First-principles data

compound; space group; theory; remark; result; lab value
LiCl; P63mc; DD-r2SCANH; -; calculated energy gap 9.59 eV; LiCl (Fm-3m): optical gap 8.6 eV (lowest absorption peak)
Sc7RhCl12; R-3; DFT (r2SCAN); -; total magnetic moment per atom 0.00 μ_B/atom; -
monoclinic scandium aluminum indium selenide Sc2AlInSe6; Cm; r2SCAN+D3(BJ); doubtful: it includes the strain energy of another functional's geometry; enthalpy of formation -1.33 eV/atom; -
SrGe2Br6; C2/m; hybrid DFT (HSE06); -; calculated energy gap 3.29 eV; -
monoclinic AgScSi2O6; C2/c; DFT (r2SCAN); -; "Ag phonon band center 87 cm⁻¹; Sc phonon band center 289 cm⁻¹; Si phonon band center 578 cm⁻¹; O phonon band center 496 cm⁻¹"; -
In3Ga2P2Sb3; C2; HISS; -; atomic volume 28.0 Å³/atom; -
Eu3ReO6; P21/c; DFT (r2SCAN); -; N(EF) with SOC 0.95 per eV per atom; -
trigonal iron silicide Fe2Si3; P-3m1; DFT (r2SCAN); -; "free-carrier plasma energy without interband screening 4.81 eV; lowest bare plasma energy over all polarisations 4.24 eV; lowest plasmon excitation energy 22.00 eV; solar absorptance at zero transmittance 50 %; daylight transmission at 10 nm thickness 41 %; energy width ΔE of the hyperbolic window 0.00 eV"; -
tetragonal lithium americium chloride LiAmCl4; I41/a; DFT (r2SCAN); -; "me* in the ab plane 18 m_e; electron mass parallel to the c-axis 26 m_e"; -
mottramite (lead copper vanadate hydroxide); -; DFT (r2SCAN); -; "effective electron mass in the b direction 5.3 m_e; electron mass parallel to the c-axis 16 m_e; electron effective mass me* along the a direction 46 m_e"; -
tetragonal intermetallic BaCa2LaRh; P4/mmm; DFT (r2SCAN); -; enthalpy of formation -0.30 eV/atom; -
triclinic LaB2O4Cl; P-1; DFT (r2SCAN); -; "Fröhlich polaron coupling constant for holes 8.42; effective longitudinal optical phonon frequency 49 meV"; -